Calculated properties

[HSE06] CsAu2P [R-3m]: calculated Eg = 2.03 eV
[HSE06@PBE] ordered Mg0.5Hg0.5S [P-4m2], -1% biaxial strain in the (001) plane: calculated Eg = 2.13 eV
[HSE06] BaCd(SO4)2 [C2/c]: calculated Eg = 6.36 eV
[PBE] spinel CdIn2O4: calculated Eg = 0.89 eV
[PBEsol] hawleyite (CdS), -1% biaxial strain in the (111) plane: calculated Eg = 0.96 eV; vs expt.: unstrained CdS (zincblende, F-43m): band gap = 2.4 eV (300 K, direct)
[TASK] SrOBr2 [R3m]: calculated Eg = 3.16 eV
[r2SCAN+rVV10] NaAcBi2Te [P4/nmm]: calculated Eg = 0.00 eV
[HSE06] SnZrSe4 [I-4], on the lattice of SnGeSe4: calculated Eg = 1.60 eV
[HSE06] IrAsSe [P2_13]: calculated Eg = 2.03 eV
[HSE06@PBE] ordered In0.5Al0.5N [R-3m]: calculated Eg = 3.06 eV; vs expt.: In0.5Al0.5N (alloy, wurtzite, P63mc): optical gap = 2.56 eV (film, sputtered on sapphire, degenerate n-type 10^20-10^21 cm-3, Burstein-Moss shifted)
[r2SCAN] As8O11 [P1]: calculated Eg = 2.65 eV
[r2SCAN+D3] Ti2CuH2 [I4/mmm]: calculated Eg = 0.00 eV
[LDA] TiTaGe2 [P4/mmm]: calculated Eg = 0.00 eV
[SCAN] NaCl-type NaBr, -1.5% biaxial strain in the (110) plane: calculated Eg = 5.00 eV; vs expt.: unstrained NaBr (Fm-3m): optical gap = 6.7 eV (lowest absorption peak)
[HSE06] Lu2O2(SO4) [I-42m]: calculated Eg = 7.01 eV
[HSE06] Bi2S3 [Pnma], +2% uniaxial strain along [010]: calculated Eg = 1.77 eV; vs expt.: unstrained Bi2S3 (orthorhombic, Pnma): band gap = 1.3 eV